Calculated properties

Q: What does r2SCAN+U give for CuFeO2 [Pna2_1, #33]?
A: The mean atomic volume is 11.9 Å^3/atom.
As measured, CuFeO2 (R-3m) has a volume of 11.41 Å³/atom (diffraction).

Task: estimate the PET-MAD-S 1.6+D3(BJ) (machine-learned potential) result for C10H18Br2N4S2Sn [P-1].
Answer: mean atomic volume 11.3 Å^3/atom
When C10H18Br2N4S2Sn (P-1) is measured, the volume is 11.75 Å³/atom (293 K, diffraction).

Task: estimate the DFT-r2SCAN result for Cu5Al2Si [I4/mmm, #139].
Answer: mean atomic volume 12.4 Å^3/atom

Task: estimate the r2SCAN+D4 result for LiAlS2 [P63/mmc].
Answer: mean atomic volume 19.3 Å^3/atom

Task: estimate the r2SCAN+rVV10 result for Cs3BaPb2Br9 [P-3m1, #164].
Answer: mean atomic volume 43.5 Å^3/atom

Task: estimate the DFT-PBEsol result for Hf5Si3B [P63/mcm].
Answer: mean atomic volume 16.4 Å^3/atom

Task: estimate the DFT-r2SCAN result for NaInSiS4 [Cmcm, #63].
Answer: mean atomic volume 23.6 Å^3/atom

Task: estimate the HSE06+D3 result for Ag2ZnSiSe4 [I-4].
Answer: mean atomic volume 23.2 Å^3/atom